compound & symmetry & system & method & remark & result & measured \\
\hline
SrPdAuGa2 & I-4m2 & - & r2SCAN meta-GGA & - & spectral reflectance R(λ) at 450 nm 55 %; spectral reflectance R(λ) at 550 nm 71 %; spectral reflectance R(λ) at 633 nm 72 %; spectral reflectance R(λ) at 650 nm 72 % & - \\
CrRb2CsF6 & P-1 & - & r2SCAN+U & - & cell volume per atom 20 Å3/atom & - \\
VCrNa2N4 & I-4 & - & HSE06 hybrid DFT & - & magnitude of the largest Cr magnetic moment within atomic spheres 0.87 μB; magnitude of the largest V magnetic moment within atomic spheres 0.21 μB & - \\
VMnTe3 & P21/m & - & r2SCAN+rVV10 & - & per-atom electron population of the occupied Mn(3d) states 5.4; centroid of the occupied Mn 3d PDOS (E_F = 0) -3.50 eV; per-atom electron population of the occupied V(3d) states 3.9; centroid of the occupied V 3d PDOS (E_F = 0) -1.61 eV; per-atom electron population of the occupied Te(5s) states 1.9; centroid of the occupied Te 5s PDOS (E_F = 0) -11.37 eV & - \\
NbHfSi2As2 & P4mm & - & r2SCAN meta-GGA & - & cell volume per atom 17 Å3/atom & - \\
V4Ag2SrO12 & P4/nbm & absolute temperature 300 K & r2SCAN meta-GGA & - & single-grain lattice thermal conductivity κ_l (a axis, 100 nm grain) 1.3 W/(m·K); lattice contribution to the thermal conductivity along b within one grain of size 100 nm 1.3 W/(m·K); κ_L ∥ c (within one 100 nm grain) 1.3 W/(m·K) & - \\
Zn2Mg3O5 & C2/m & biaxial ε_∥ = +1.5%, (010) plane & DFT (PBEsol) & - & strain energy per atom 4.579 meV atom⁻¹; average in-plane stress (σ_xx + σ_yy)/2 (tensile > 0) 5.055 GPa & - \\
PbFCl-type EuBrF & P4/nmm & - & r2SCAN meta-GGA & - & per-atom electron population of the occupied Eu(5d) states 0.8; band center ε_5d − E_VBM of occupied Eu states -6.35 eV; per-atom electron population of the occupied Eu(4f) states 7.0; band center ε_4f − E_VBM of occupied Eu states -0.09 eV; per-atom electron population of the occupied Br(4p) states 5.3; band center ε_4p − E_VBM of occupied Br states -5.05 eV & - \\
Zn4Pt15Mn & P4/mmm & - & r2SCAN meta-GGA & - & E_form -0.4 eV atom⁻¹ & - \\
C4H8Br2CdN8 & P21/c & - & r2SCAN+rVV10 & - & hole effective mass along a 0.45 m₀; hole effective mass along the b axis 43 m₀ & - \\
Cu3PdY2 & Pmm2 & - & r2SCAN meta-GGA & - & λ at the reflectance dip 520 nm; dip reflectivity R_dip 46 % & - \\
Ca3Ga2P4 & C2/c & Cr on Ga's site, in the growth that favours it most & r2SCAN with HSE06 band edges & - & defect formation enthalpy with the Fermi energy at midgap 0.47 eV & - \\
ZnBa2TeO6(111) slab & Fm-3m & - & r2SCAN+rVV10 & - & surface energy σ 1.2 J m⁻² & - \\
AuRu5Sc6 & Immm & - & r2SCAN meta-GGA & - & worst-axis resistivity scaling figure of merit ρ_0 × λ 11.0 ×10⁻¹⁶ Ω m² & - \\
AlCo7 & Fm-3m & - & AM05 & - & E_form -0.1 eV atom⁻¹ & - \\
TlCuSeO5H & P21/m & - & r2SCAN meta-GGA & - & cell volume per atom 14 Å3/atom & volume = 13.69 Å³/atom (diffraction) \\
Al9FeMg3Si5 & P-62m & - & r2SCAN meta-GGA & - & phonon free energy at 50 K 44 meV atom⁻¹; phonon free energy at 100 K 42 meV atom⁻¹; phonon free energy at 200 K 30 meV atom⁻¹; phonon free energy at 298 K 9 meV atom⁻¹; phonon free energy at 600 K -98 meV atom⁻¹; phonon free energy at 1000 K -298 meV atom⁻¹ & - \\
La3PI3 & I4132 & - & r2SCAN+rVV10 & - & cell volume per atom 35 Å3/atom & volume = 34.27 Å³/atom (diffraction) \\
AsO2 & Pnma & at 300 K & r2SCAN+rVV10 & - & median MFP of heat-carrying phonons 9.2 nm; median heat-carrier speed 2.2 km s⁻¹; median relaxation time of heat-carrying phonons 4.3 ps & - \\
Sn3AgLa2 & Fmmm & - & r2SCAN meta-GGA & - & average interband ε₂ between 800 and 2500 nm 27 & - \\
Bi4InCuBa4 & Cm & - & r2SCAN meta-GGA & - & volumetric mass density 6.49 g/cc; formation energy ΔE_cp relative to the most competing phases 67 meV atom⁻¹; energy of cohesion 3.21 eV atom⁻¹ & - \\
AlB2-type manganese diboride & - & Al at the Mn position, 1 of 8 replaced & r2SCAN meta-GGA & not the ground state & density of electronic states g(E) within roughly 0.4 eV on either side of the Fermi level 0.356 states/eV per atom; spin polarization near the Fermi level 50.41 %; largest local magnetic moment (spin contribution) 3.158 μB & - \\
CuAcOTe & P4/nmm & biaxially strained by +2% in the (001) plane, cell otherwise fixed & HSE06 hybrid DFT & - & calculated E_g 2.2 eV & - \\
2D heterostructure Mo0.5W0.5Te2/GaTe & - & - & HSE06 with r2SCAN's spin-orbit shift & - & calculated band gap of GaTe 2.11 eV; calculated band gap of Mo0.5W0.5Te2 1.29 eV & - \\